Calculated properties

CsCoS2 in Immm
functional: PBEsol
atomic volume: 25.8 Å3/atom

La₂Pd₂Sn in P4/mbm
functional: r2SCAN
DOS at the Fermi level: 0.52 per eV per atom

AgInS₄Zn₂ in I4̄2m, self-trapped hole (STH)
functional: r2SCAN
remark: no self-trapped carrier was found
self-trapping energy EST: 0.00 eV

AlPSe₄ in C2/c
functional: r²SCAN and r²SCAN+rVV10
electronic dielectric constant: 5.12
ε_ion: 1.25
refraction index: 2.26
n_max − n_min: 0.384
normal-incidence reflectivity from ε∞: 0.150
electronic polarisability: 23.2 Å³ per formula unit

AgBi₂Cl₈ in P1̄
functional: r²SCAN+rVV10 shifted to the HSE06 gap
calculated absorption onset energy minus bandgap: 0.02 eV
E_onset (direct absorption, α = 10/μm): 1.70 eV
coefficient of direct absorption for 589 nm light: 0.0092 per μm
ideal solar cell efficiency η (thickness L = 0.5 μm, direct absorption): 16.2 %

HfRu₂Si in Fm3̄m, In at the Si position (In_{Si})
functional: HSE06
acceptor level (0/-1) above Ev: 0.00 eV
acceptor level (0/-1) below Ec: 0.84 eV

Ag₂In₂S₃Te in C2, (201̄) surface, terminated by S over In, from the bulk band edges
functional: HSE06
conduction band minimum below the vacuum level: 4.78 eV

MoN₂OSr in P2₁/c
functional: r2SCAN
number of 4d electrons per molybdenum atom in filled states: 3.7
Mo 4d-band center vs. VBM (occupied states): -4.27 eV
number of 2p electrons per oxygen atom in filled states: 5.0
O 2p-band center vs. VBM (occupied states): -3.26 eV
number of 2p electrons per nitrogen atom in filled states: 4.1
N 2p-band center vs. VBM (occupied states): -2.73 eV

PdPt₆Zn₅ in Immm
functional: r2SCAN
elastic modulus c11: 268 GPa
elastic modulus c12: 173 GPa
elastic modulus c13: 173 GPa
elastic modulus c22: 235 GPa
elastic modulus c23: 174 GPa
elastic modulus c33: 267 GPa

Ag2CuFeF7 in C2/c
functional: r²SCAN+U
number of 4d electrons per silver atom in filled states: 9.9
Ag 4d-band center vs. VBM (occupied states): -0.96 eV
number of 3d electrons per copper atom in filled states: 9.1
Cu 3d-band center vs. VBM (occupied states): -3.82 eV
number of 3d electrons per iron atom in filled states: 5.5
Fe 3d-band center vs. VBM (occupied states): -7.03 eV

YNiGa3 in Pnma
functional: r2SCAN
ε2^inter(3 eV): 18
ε2^inter(5 eV): 9.4

Ga₂GeO₅ in C2/m
functional: r2SCAN
net magnetization: 0.00 μ_B/atom

Cs₂Ge₅La₃Se₇Th₃ in P1
functional: PBEsol
net magnetization: 0.00 μ_B/atom

PtS₂ (platinum disulfide) in P6₃mc, -0.8% biaxial strain in the (0001) plane
functional: rev-vdW-DF2
atomic volume: 19.1 Å3/atom
observed: unstrained PtS2 (P-3m1): volume 18.26 Å³/atom (diffraction)

TaS2 in Fmm2
functional: r²SCAN+rVV10
Ta-site μ_spin magnitude (incl. SOC): 0.28 μB
net spin magnetisation including spin-orbit coupling: 0.63 μB per formula unit

Au₄CaZn₆ in P6̄m2
functional: r2SCAN
electric field gradient Vzz at Ca: -1.32 ×10²¹ V/m²
(Vxx − Vyy)/Vzz at the Ca site: 0.00
magnitude of e²qQ/h at the Ca site: 1.30 MHz
highest ν_NQR(Ca): 0.279 MHz

ordered Sn₀.₇₅Ge₀.₂₅O₂ in Immm, F at the O position (F_{O}), site 8m at 0.27 0 0.19, in the growth that favours it most
functional: r²SCAN with HSE06 band edges
E_form (EF at midgap): -1.03 eV

C₃H₃BrN₂ in P2₁/c
functional: r²SCAN+rVV10
electric field gradient Vzz at Br: 75.5 ×10²¹ V/m²
(Vxx − Vyy)/Vzz at the Br site: 0.03
magnitude of e²qQ/h at the Br site: 563 MHz
highest ν_NQR(Br): 282 MHz

O₅Pb₂W in C2/m
functional: r2SCAN
closest W–O contact distance: 1.77 Å
closest Pb–O contact distance: 2.31 Å

ordered LaIn₀.₈Ga₀.₂ in P4/mmm
functional: r2SCAN
unscreened free-carrier plasma energy ħω_p: 3.04 eV
lowest unscreened intraband plasma energy over electric-field directions: 2.73 eV
lowest plasmon frequency: 11.72 eV
Q_LSP (−ε′/ε″) at 633 nm: 0.10
solar absorptance αs (opaque): 38 %
luminous transmittance T_lum for a 10 nm thin film: 20 %

Nb₃Tc₂ in I4/mmm
functional: r²SCAN+rVV10
K0: 241 GPa

Zr2Ni2GaSb in I-42d
functional: HSE06 + spin-orbit coupling
intrinsic electron or hole concentration at 600 K: 2.1e+17 per cm³
intrinsic electron or hole concentration at 900 K: 4.3e+18 per cm³

GaIn₈La₂ in P4/mmm
functional: r2SCAN
Re(ε) at 633 nm: -18
imaginary part of the dielectric constant at a wavelength of 633 nm: 21

FeO₆PbSr₂ in P2₁/c, neutral H interstitial defect (Hᵢ), 40-atom cell
functional: r²SCAN+rVV10
remark: not the ground state
electronic DOS in a window of about ±0.4 eV centered on the Fermi energy: 0.103 states/eV per atom
degree of spin polarisation around EF: 91.08 %
net magnetic moment of the simulation cell (spin only): 17 μB
maximum spin magnetic moment on a single atom: 3.692 μB

Ca3Zn3In8 in Immm
functional: r2SCAN
DOS at the Fermi level: 0.31 per eV per atom

GeO₄Pd in C2/m, at 300 K
functional: r²SCAN+rVV10
upper cut-off frequency enclosing 50% of the integrated spectral thermal conductivity κ(ω) for 100 nm grains: 132 cm^-1
upper cut-off frequency enclosing 90% of the integrated spectral thermal conductivity κ(ω) for 100 nm grains: 280 cm^-1

InSe₃ in P1
functional: r²SCAN+rVV10
number of 5s electrons per indium atom in filled states: 1.1
In 5s-band center vs. VBM (occupied states): -6.26 eV
number of 5p electrons per indium atom in filled states: 1.5
number of 4p electrons per selenium atom in filled states: 4.3
Se 4p-band center vs. VBM (occupied states): -3.02 eV

LiPa₂Rb₃S₆ in C2/m
functional: r²SCAN+rVV10
S 3p-band center vs. VBM (occupied states): -3.35 eV

CuRh₂Sb in I4/mmm
functional: r2SCAN
DOS at the Fermi level: 0.32 per eV per atom

C12H14O3 in P-1
functional: r²SCAN+rVV10
closest C–H contact distance: 1.08 Å
closest C–O contact distance: 1.20 Å
C–C nearest-neighbor distance: 1.43 Å

CaCu₂F₈Sr in I4̄
functional: r²SCAN+U
net magnetization: 0.00 μ_B/atom

C₄Fe₃O₁₂Pb in C2
functional: r²SCAN+U
hull distance: 25 meV per atom
density ρ: 4.61 g/cm³
SOC-corrected formation energy: -1.560 eV per atom